Calculated properties

Formula & Symmetry & Case & Method & Remark & Volume [Å³/atom] & experimental value \\
\hline
PbBi6O20P4 & P-1, no. 2 & - & r²SCAN & - & 14 & volume 13.73 Å³/atom (diffraction) \\
Te0.389Si2.611N4 & P6_3/m, no. 176 & randomly mixed alloy & r²SCAN & The cell didn't keep the structure that is given, since its atoms moved up to 1.3 Å from their sites, so its values are those of a distorted form & 11 & - \\
GaInAu2SeTe3 & P1, no. 1 & P = 6 GPa & HSE & - & 26 & - \\
EuCo8P5 & Pmmn & - & r²SCAN & - & 12 & - \\
BaGeO3 & P-1, no. 2 & - & r²SCAN & - & 18 & - \\
NdGa3B4O12 & R32, no. 155 & - & HSE & - & 10 & volume 9.77 Å³/atom (diffraction) \\
Ga2Mo5Hf & P-4m2, no. 115 & - & PET-OMat-S (machine-learned potential) & - & 16 & - \\
Fe6ScP4 & P-6m2, no. 187 & - & r²SCAN & - & 12 & - \\